DFT results

Cu4Ag3Au2 (space group C2/m, no. 12) was studied in r²SCAN, where its absorptive part of the interband relative permittivity at 0.5 eV equals 68, its absorptive part of the interband relative permittivity at 0.75 eV equals 25, its absorptive part of the interband relative permittivity at 1 eV equals 9.2, its absorptive part of the interband relative permittivity at 1.25 eV equals 4.4, its absorptive part of the interband relative permittivity at 1.5 eV equals 2.4 and its absorptive part of the interband relative permittivity at 2 eV equals 4.8. Within r²SCAN, Li2SrSiSe4 (space group I-42m, no. 121) is found to have an energy above the ground-state hull of 0.0 meV atom⁻¹, a cohesive energy (E_coh) of 3.86 eV/atom and a crystallographic density Dx of 3.90 g/cc. NbAg4Zn5 (space group P4/mmm, no. 123) was studied in r²SCAN, where its Fermi-level DOS projected onto Nb 4d orbitals (per eV per Nb atom) equals 0.85, its Fermi-level DOS projected onto Ag 4d orbitals (per eV per Ag atom) equals 0.037 and its Fermi-level DOS projected onto Zn 3d orbitals (per eV per Zn atom) equals 0.007. Within r²SCAN, melt-quenched amorphous Si0.51Ca0.49O0.85N0.44 (remark: a learned potential made the glass) is found to have a static dielectric constant of 10.921. Within r2SCAN+rVV10, rhombohedral Sb2Te3 is found to have a volume per atom of 32.8 A^3/atom. Measurements on it find a volume of 31.24 Å³/atom (diffraction). K (space group Im-3m) was studied in r²SCAN, where its highest phonon frequency ω_max equals 79 cm^-1, its phonon band center equals 51 cm^-1, its Debye temperature from the first moment of the phonon density of states equals 99 K, its largest gap in the vibrational density of states (VDOS) equals 0 cm^-1, its zero-point energy (ZPE) equals 9.6 meV atom⁻¹ and its mass-specific isochoric heat capacity at 298 K equals 0.634 kJ/(kg K). In the lab, it shows a Debye temperature of 100 K (approximate value). Within r2SCAN+rVV10, F-43m ZnSe(110) on P-4m2 AlGaAs2(100) [zincblende (110)], fit 3 (remark: this method missed its lab check) is found to have a valence-band offset (ZnSe minus AlGaAs2) of -0.65 eV and a conduction-band offset (ZnSe minus AlGaAs2) of -0.25 eV. CoAt2 (space group I-42d) was studied in r2SCAN+rVV10, where its ab-plane hole mass equals 2.0 m_e and its hole mass parallel to the c-axis equals 3.4 m_e. Within r2SCAN+U, Na3Mn2SbO6 (space group C2/m, no. 12) (at T = 600 K) is found to have a lattice heat conductivity of 2.8 W m-1 K-1, a lattice thermal conductivity without isotope scattering of 2.8 W m-1 K-1, a lattice thermal conductivity of a polycrystal with 100 nm grains of 2.3 W m-1 K-1, a thermal diffusivity α (lattice only) of 0.84 mm²/s, a constant-volume volumetric heat capacity ρc_v of 3.35 MJ/(m³ K) and a heat-capacity-weighted mean anharmonic linewidth relative to frequency (%) of 6.0. ML MoS2 supported on TiTe2 was studied in r2SCAN+rVV10, where its unrelaxed interfacial cleavage energy equals 0.276 J m-2, its interlayer distance equals 3.538 Å, its contact work function equals 5.027 eV and its change in vacuum level upon adsorption of the 2D material equals 0.018 eV. Within HSE06 + spin-orbit coupling, holes in La3Zn2Sb3O14 (space group R-3m) is found to have a thermoelectric power (TEP) at 300 K with doping of 1e+18 per cubic centimetre of 615 μV K⁻¹, a thermoelectric power (TEP) at 300 K with doping of 1e+19 per cubic centimetre of 417 μV K⁻¹, a thermoelectric power (TEP) at 300 K with doping of 1e+20 per cubic centimetre of 228 μV K⁻¹ and a thermoelectric power (TEP) at 300 K with doping of 1e+21 per cubic centimetre of 82 μV K⁻¹. A (110)-oriented surface of chalcopyrite InAlAs2 was studied in r²SCAN, where its surface ionization energy equals 5.40 eV.